Compound	Space group	Case	Functional	Result	observed
monoclinic AgCdSbS4	C2, no. 5	ordered variant in I-4	r2SCAN meta-GGA	unit-cell parameter a 8.491 Å; b-axis length 10.40 Å; cell parameter along the c axis 6.005 Å; density ρ 4.163 g cm⁻³; nearest-neighbor distance averaged over all atoms 2.414 Å	-
orthorhombic Re2P	Pnma, no. 62	-	revPBE	unit-cell parameter a 5.578 Å; b-axis length 2.964 Å; cell parameter along the c axis 10.136 Å	a = 5.54, b = 2.939, c = 10.04 Å (diffraction, on the paper's own axes)
monoclinic ordered AgAlS0.5Se1.5	C2, no. 5	-	r2SCAN meta-GGA	unit-cell parameter a 12.22 Å; b-axis length 5.982 Å; cell parameter along the c axis 5.873 Å	-
rhombohedral Sr2AsI	R-3m, no. 166	-	r2SCAN meta-GGA	unit-cell parameter a 4.614 Å; cell parameter along the c axis 23.54 Å; density ρ 4.327 g cm⁻³; nearest-neighbor distance averaged over all atoms 3.205 Å; average nearest-neighbor distance around I (CN = 6) 3.565 Å	-
tetragonal Mn2Cu9Sb	P4/mmm, no. 123	at 4.5 GPa	DFT (PBEsol)	unit-cell parameter a 3.728 Å; cell parameter along the c axis 10.67 Å; density ρ 8.999 g cm⁻³; nearest-neighbor distance averaged over all atoms 2.537 Å; smallest first-neighbour distance of manganese 2.512 Å; d_max from Mn to its first coordination shell 2.636 Å	-
CaNi2Sb2O4Se2	I4/mmm	-2.4% uniaxial strain along [110]	r2SCAN+rVV10	unit-cell parameter a 3.693 Å; cell parameter along the c axis 25.87 Å; density ρ 5.865 g cm⁻³; nearest-neighbor distance averaged over all atoms 2.188 Å; smallest first-neighbour distance of oxygen 2.067 Å; d_max from O to its first coordination shell 2.067 Å	-
hexagonal LiNbO2	P6_3/mmc, no. 194	+1% uniaxial deformation along [11-20]	r2SCAN meta-GGA	unit-cell parameter a 2.904 Å; cell parameter along the c axis 10.40 Å; density ρ 5.724 g cm⁻³; nearest-neighbor distance averaged over all atoms 2.107 Å; smallest first-neighbour distance of oxygen 2.099 Å; d_max from O to its first coordination shell 2.143 Å	unstrained LiNbO2 (hexagonal, P63/mmc): a = 2.906, c = 10.447 Å (X-ray powder diffraction)
hexagonal CuAg6Sb2	P-62m, no. 189	-	r2SCAN meta-GGA	unit-cell parameter a 7.156 Å; cell parameter along the c axis 3.993 Å; density ρ 8.948 g cm⁻³; nearest-neighbor distance averaged over all atoms 2.685 Å	-
witherite (BaCO3)	Pnma	-	DFT-LDA	unit-cell parameter a 6.146 Å; b-axis length 5.238 Å; cell parameter along the c axis 8.820 Å	a = 6.436, b = 5.31, c = 8.912 Å (298 K, diffraction, on the paper's own axes)
hcp Ho	P63/mmc	-	optB88-vdW	unit-cell parameter a 3.556 Å; cell parameter along the c axis 5.532 Å	a = 3.55 Å (hcp, 298 K)
orthorhombic TiTaPtAl3	Amm2, no. 38	-	r2SCAN meta-GGA	unit-cell parameter a 3.885 Å; b-axis length 3.876 Å; cell parameter along the c axis 12.42 Å; density ρ 8.963 g cm⁻³; nearest-neighbor distance averaged over all atoms 2.744 Å	-
cubic CuTeSe	P2_13, no. 198	-	DFT (PBEsol)	unit-cell parameter a 6.280 Å; density ρ 7.242 g cm⁻³; nearest-neighbor distance averaged over all atoms 2.567 Å; shortest interatomic contact 2.554 Å	-
cubic SrGeF6	Fm-3m, no. 225	(111) in-plane biaxial strain of +2.4%	r2SCAN meta-GGA	unit-cell parameter a 8.439 Å; density ρ 3.039 g cm⁻³; nearest-neighbor distance averaged over all atoms 1.878 Å; smallest first-neighbour distance of fluorine 1.801 Å; d_max from F to its first coordination shell 1.801 Å; lattice strain Δd/d_0 of the (111) planes -3.926 %	-
orthorhombic Ca2MgPd2	Immm, no. 71	(001) in-plane biaxial strain of +1.6%	r2SCAN meta-GGA	unit-cell parameter a 4.379 Å; b-axis length 5.999 Å; cell parameter along the c axis 8.768 Å; density ρ 4.575 g cm⁻³; nearest-neighbor distance averaged over all atoms 2.854 Å; smallest first-neighbour distance of calcium 3.076 Å	-
trigonal SnGeTe3	P-31m, no. 162	-	r2SCAN+rVV10	unit-cell parameter a 7.164 Å; cell parameter along the c axis 7.163 Å; density ρ 5.989 g cm⁻³; nearest-neighbor distance averaged over all atoms 2.655 Å	-
orthorhombic Al6As5Sb	C222, no. 21	at 1 GPa	r2SCAN meta-GGA	unit-cell parameter a 5.738 Å; b-axis length 17.19 Å; cell parameter along the c axis 5.737 Å; density ρ 3.864 g cm⁻³; nearest-neighbor distance averaged over all atoms 2.468 Å; smallest first-neighbour distance of arsenic 2.452 Å	-
NbWCN	Pm	-	r2SCAN meta-GGA	unit-cell parameter a 5.434 Å; b-axis length 3.170 Å; cell parameter along the c axis 5.978 Å; density ρ 9.764 g cm⁻³; nearest-neighbor distance averaged over all atoms 1.984 Å; cell angle beta (conventional cell) 90.35 deg	-
beta-MoB	Cmcm	-0.5% biaxial strain in the (100) plane	r2SCAN meta-GGA	unit-cell parameter a 3.157 Å; b-axis length 8.453 Å; cell parameter along the c axis 3.068 Å; density ρ 8.660 g cm⁻³; nearest-neighbor distance averaged over all atoms 2.077 Å; smallest first-neighbour distance of boron 1.839 Å	MoB (Cmcm): a = 3.142, b = 8.496, c = 3.072 Å (on the paper's own axes); unstrained MoB (β, Cmcm): density 8.4 g/cm³
orthorhombic O	Cmcm, no. 63	-	HSE06+D3	unit-cell parameter a 7.701 Å; b-axis length 4.277 Å; cell parameter along the c axis 2.998 Å; density ρ 2.152 g cm⁻³	O2 (solid): density 1.366 g/cm³ (50 K)
hexagonal HfN	P6_3/mmc, no. 194	C atom occupying a N lattice site, 1 out of 16	r2SCAN meta-GGA	unit-cell parameter a 3.181 Å; cell parameter along the c axis 10.66 Å; average distance from the dopant site to its 6 nearest neighbors 2.256 Å; change in cell volume per atom 0.461 %	-
monoclinic CH8AsN3O4	P2_1/c, no. 14	at 2 GPa	HSE06+D3	unit-cell parameter a 5.718 Å; b-axis length 12.99 Å; cell parameter along the c axis 7.799 Å; density ρ 2.306 g cm⁻³; nearest-neighbor distance averaged over all atoms 1.131 Å; smallest first-neighbour distance of nitrogen 1.010 Å	CH8AsN3O4 (P21/c): a = 6.157, b = 13.705, c = 7.721 Å (single crystal, 295 K, single-crystal X-ray diffraction, on the paper's own axes)
orthorhombic ordered Ga0.4Al0.6P0.6As0.4	Imm2, no. 44	-	r2SCAN meta-GGA	unit-cell parameter a 3.924 Å; b-axis length 19.62 Å; cell parameter along the c axis 5.548 Å; density ρ 3.603 g cm⁻³; nearest-neighbor distance averaged over all atoms 2.383 Å; smallest first-neighbour distance of aluminum 2.374 Å	-
rhombohedral KGdTe2	R-3m, no. 166	-	DFT (PBEsol)	unit-cell parameter a 4.462 Å; cell parameter along the c axis 24.27 Å; density ρ 5.376 g cm⁻³; nearest-neighbor distance averaged over all atoms 3.188 Å; shortest interatomic contact 3.092 Å	a = 4.497 Å (single crystal, single-crystal X-ray diffraction)
ZrW2O8	-	N substituting for O (1-fold site) in a sheet, 1 in 24	HSE06 hybrid DFT	unit-cell parameter a 5.882 Å; distance between the outermost atomic planes 6.911 Å; mean dopant–nearest-neighbour distance 1.788 Å; ΔA_atom/A_atom -0.516 %	-
tetragonal WPt5	P4/mmm, no. 123	at 8 GPa	r2SCAN meta-GGA	unit-cell parameter a 2.738 Å; cell parameter along the c axis 11.97 Å; density ρ 21.45 g cm⁻³; nearest-neighbor distance averaged over all atoms 2.731 Å; smallest first-neighbour distance of platinum 2.724 Å; d_max from Pt to its first coordination shell 2.838 Å	-
monoclinic ordered PbS0.2Se0.8	C2/m, no. 12	(001) in-plane biaxial strain of +2%	HSE06 hybrid DFT	unit-cell parameter a 14.66 Å; b-axis length 4.419 Å; cell parameter along the c axis 10.48 Å; density ρ 7.782 g cm⁻³; nearest-neighbor distance averaged over all atoms 3.051 Å; smallest first-neighbour distance of sulfur 3.010 Å	-
tetragonal ordered Mg0.5Cd0.5Te	I-42d, no. 122	-	r2SCAN meta-GGA	unit-cell parameter a 6.505 Å; cell parameter along the c axis 13.04 Å; density ρ 4.717 g cm⁻³; nearest-neighbor distance averaged over all atoms 2.808 Å	-
orthorhombic Mo2Co3Al	Cmmm, no. 65	at 6 GPa	r2SCAN meta-GGA	unit-cell parameter a 4.167 Å; b-axis length 12.90 Å; cell parameter along the c axis 2.682 Å; density ρ 9.113 g cm⁻³; nearest-neighbor distance averaged over all atoms 2.406 Å; smallest first-neighbour distance of aluminum 2.309 Å	-
monoclinic Hf3S2Se2Te2	C2/m, no. 12	-	r2SCAN+D3(BJ)	unit-cell parameter a 14.96 Å; b-axis length 3.772 Å; cell parameter along the c axis 8.967 Å; density ρ 6.960 g cm⁻³; nearest-neighbor distance averaged over all atoms 2.641 Å; cell angle beta (conventional cell) 107.3 deg	-
monoclinic Co2Hf3Si4	C2/m, no. 12	-	r2SCAN meta-GGA	unit-cell parameter a 9.820 Å; b-axis length 3.853 Å; cell parameter along the c axis 7.426 Å; density ρ 9.537 g cm⁻³; nearest-neighbor distance averaged over all atoms 2.396 Å; cell angle beta (conventional cell) 108.4 deg	-
C14 Laves phase TaFe2	-	-	AM05	unit-cell parameter a 4.694 Å; cell parameter along the c axis 7.713 Å	a = 4.852, c = 7.896 Å (MgZn2 type (C14))
tetragonal Ta5AgIn4	P4/mmm, no. 123	at 4 GPa	r2SCAN meta-GGA	unit-cell parameter a 2.898 Å; cell parameter along the c axis 22.02 Å; density ρ 13.22 g cm⁻³; nearest-neighbor distance averaged over all atoms 2.898 Å; smallest first-neighbour distance of silver 2.898 Å; d_max from Ag to its first coordination shell 2.907 Å	-